Within r2SCAN+rVV10, Cd3Hg2Se4Te in Imm2 is found to have a bulk modulus of 50 GPa.
GeMg2N4Si in Pc was studied in r2SCAN meta-GGA, where its bulk modulus equals 174 GPa.
Within r2SCAN+U, Cr2O9P2 in Pnma is found to have a bulk modulus of 89 GPa.
Within r2SCAN meta-GGA, Nb3Al2C in P4132 is found to have a bulk modulus of 199 GPa.
N2NbTi in P4/mmm was studied in r2SCAN meta-GGA, where its bulk modulus equals 312 GPa.
scheelite-type INaO4 in I41/a was studied in r2SCAN meta-GGA, where its bulk modulus equals 34 GPa.
BaIn2P2 in P21/m was studied in r2SCAN meta-GGA, where its bulk modulus equals 44 GPa.
Within r2SCAN meta-GGA, B2Os in P63/mmc is found to have a bulk modulus of 338 GPa. In the lab, B2Os (Pmmn) shows a bulk modulus of 365 GPa (X-ray diffraction under pressure).
AgMnZn in P4/nmm was studied in r2SCAN meta-GGA, where its bulk modulus equals 94 GPa.
Ti4NiRu3 in Pmmm was studied in r2SCAN meta-GGA, where its bulk modulus equals 210 GPa.
Within PET-OMAD-S+D3(BJ) (machine-learned potential), AlK2Te4Tl in I-42m is found to have a bulk modulus of 25 GPa.
B4LiTi in P6/mmm was studied in r2SCAN meta-GGA, where its bulk modulus equals 145 GPa.
GePo2Sb2Te2 in R-3m was studied in r2SCAN+rVV10, where its bulk modulus equals 38 GPa.
Within r2SCAN meta-GGA, MnNi2Pt in P4/mmm is found to have a bulk modulus of 195 GPa.
Within r2SCAN meta-GGA, ZnZr7 in P4/mmm is found to have a bulk modulus of 91 GPa.
Cu7Ag in Fm-3m (on the lattice of Pd7Ag) was studied in BEEF-vdW, where its bulk modulus equals 33 GPa.